{"compound": "Fe4O5", "space_group": "Cmcm", "method": "r2SCAN+U", "volume per atom [Å³/atom]": 10.0, "experimental value": "volume 9.94 Å³/atom (diffraction)"}
{"compound": "SrSnO₃ (strontium stannate)", "space_group": "Imma", "system": "+1% biaxial strain in the (100) plane", "method": "DFT-PBEsol", "volume per atom [Å³/atom]": 13.5, "experimental value": "unstrained SrSnO3 (Pnma): volume 13.07 Å³/atom (diffraction)"}
{"compound": "AlPt₂Ti", "space_group": "P4/mmm", "method": "SCAN", "volume per atom [Å³/atom]": 14.3}
{"compound": "B₃CFeMn₃", "space_group": "Pm", "method": "PET-OMat-S (machine-learned potential)", "volume per atom [Å³/atom]": 8.1}
{"compound": "GaInLi₂P₄Zn₂", "space_group": "P4̄m2", "method": "hybrid DFT (HSE06)", "volume per atom [Å³/atom]": 18.6}
{"compound": "GeH₂S", "space_group": "Cm", "method": "vdW-DF3-opt2", "volume per atom [Å³/atom]": 19.1}
{"compound": "Pd3Ga2", "space_group": "I4/mmm", "method": "DFT (r2SCAN)", "volume per atom [Å³/atom]": 14.6}
{"compound": "F₆LiScSn", "space_group": "P312", "method": "DFT (r2SCAN)", "volume per atom [Å³/atom]": 14.0}
{"compound": "SSe₂Zn₃", "space_group": "P3m1", "method": "SOGGA", "volume per atom [Å³/atom]": 21.1}
{"compound": "F₂S₃SnSr₂", "space_group": "Pnma", "method": "BLYP", "volume per atom [Å³/atom]": 22.8, "experimental value": "volume 20.79 Å³/atom (diffraction)"}
{"compound": "Ba2UCuO6", "space_group": "I4/m", "method": "DFT-PBEsol", "volume per atom [Å³/atom]": 14.5}
{"compound": "AlBa₂Ni₂", "space_group": "C2/c", "method": "DFT (r2SCAN)", "volume per atom [Å³/atom]": 26.2}